Computed values

1. In3GaB2As6 [P3m1]: r²SCAN (remark: without LO-TO splitting) highest-frequency Γ mode without LO–TO splitting 646 cm⁻¹
2. trigonal W2HfSi2C5 [P3m1, #156], on the lattice of W2TiSi2C5: PBEsol (remark: without LO-TO splitting) highest-frequency Γ mode without LO–TO splitting 881 cm⁻¹
3. hexagonal AuSn [P-6m2, #187], on the lattice of AuAl: PBEsol (remark: without LO-TO splitting) highest-frequency Γ mode without LO–TO splitting 208 cm⁻¹
4. InGa3Te2S2 [P3m1]: rVV10 (remark: without LO-TO splitting) highest-frequency Γ mode without LO–TO splitting 275 cm⁻¹
5. cubic NaTl2AlF6 [Fm-3m, #225]: HSE06 (remark: without LO-TO splitting) highest-frequency Γ mode without LO–TO splitting 540 cm⁻¹
6. Hf3Fe2Ni [P4/mmm], +2% uniaxial strain along [100]: MACE-MPA-0 (machine-learned potential) (remark: without LO-TO splitting) highest-frequency Γ mode without LO–TO splitting 197 cm⁻¹
7. orthorhombic ordered CdS0.25Se0.75 [Pmn21, #31], at 1.5 GPa: PET-OMAD-S (machine-learned potential) (remark: without LO-TO splitting) highest-frequency Γ mode without LO–TO splitting 279 cm⁻¹
8. tetragonal LiAuF4 [I4/mcm, #140]: HSE06 (remark: without LO-TO splitting) highest-frequency Γ mode without LO–TO splitting 599 cm⁻¹
9. wurtzite AlAs, +1.2% uniaxial strain along [0001]: r²SCAN (remark: without LO-TO splitting) highest-frequency Γ mode without LO–TO splitting 360 cm⁻¹; vs experiment: unstrained AlAs (zinc blende, F-43m): highest zone-centre phonon 363 cm⁻¹ (Raman)
10. V2WMo [Fm-3m]: r²SCAN (remark: without LO-TO splitting) highest-frequency Γ mode without LO–TO splitting 292 cm⁻¹
11. cubic TiNi2Pb [Fm-3m, #225]: optB88-vdW (remark: without LO-TO splitting) highest-frequency Γ mode without LO–TO splitting 174 cm⁻¹
12. ReRh2 [Cmcm], +2% biaxial strain in the (010) plane: r²SCAN (remark: without LO-TO splitting) highest-frequency Γ mode without LO–TO splitting 241 cm⁻¹
13. trigonal YBiO2S [P3m1, #156]: r²SCAN (remark: without LO-TO splitting) highest-frequency Γ mode without LO–TO splitting 442 cm⁻¹
14. cubic CuCr4GeS8 [F-43m, #216]: r²SCAN (remark: without LO-TO splitting) highest-frequency Γ mode without LO–TO splitting 377 cm⁻¹
15. cubic BeZn3Te4 [P-43m, #215], +1.5% biaxial strain in the (111) plane, other dimensions held: PBEsol (remark: without LO-TO splitting) highest-frequency Γ mode without LO–TO splitting 417 cm⁻¹
16. CaH4O2Br2 [C2/m]: SG4 (remark: without LO-TO splitting) highest-frequency Γ mode without LO–TO splitting 3477 cm⁻¹
17. MgCaTe2 [P4/mmm]: PBEsol+D3(BJ) (remark: without LO-TO splitting) highest-frequency Γ mode without LO–TO splitting 220 cm⁻¹
18. rhombohedral Fe2Co2Sn [R-3m, #166]: PBEsol (remark: without LO-TO splitting) highest-frequency Γ mode without LO–TO splitting 259 cm⁻¹
19. rhombohedral SrCeN2 [R-3m, #166]: r²SCAN (remark: without LO-TO splitting) highest-frequency Γ mode without LO–TO splitting 498 cm⁻¹
20. trigonal NaFeO6Br [P312, #149]: MACE-MPA-0+D3(BJ) (machine-learned potential) (remark: doubtful: it relaxed to a cell whose proportions differ from the given one's by over 8%; without LO-TO splitting) highest-frequency Γ mode without LO–TO splitting 608 cm⁻¹
21. monoclinic ordered Rb0.5K1.5N2F [Cm, #8]: PBEsol (remark: without LO-TO splitting) highest-frequency Γ mode without LO–TO splitting 1904 cm⁻¹
22. tetragonal Cu8Ga [I4/mmm, #139]: PET-OMat-S (machine-learned potential) (remark: without LO-TO splitting) highest-frequency Γ mode without LO–TO splitting 212 cm⁻¹
23. cubic Co2FeAl [Fm-3m, #225], -3% biaxial strain in the (001) plane, other dimensions held: HSE06 (remark: without LO-TO splitting) highest-frequency Γ mode without LO–TO splitting 386 cm⁻¹
24. ZrCuGe [P4/nmm]: MACE-MPA-0 (machine-learned potential) (remark: without LO-TO splitting) highest-frequency Γ mode without LO–TO splitting 219 cm⁻¹